DFT results

Within DFT-PBEsol, Ti2TaWC4 (P2/m, no. 10) is found to have an elastic Debye temperature of 702.7 K.

Within DFT-PBEsol, LaRu2B2 (Fddd) is found to have an elastic Debye temperature of 363.1 K. Experimentally, LaRu2B2 (LaRu2B2-type orthorhombic, F222) has a Debye temperature of 343 K (ceramic, calorimetric, heat capacity).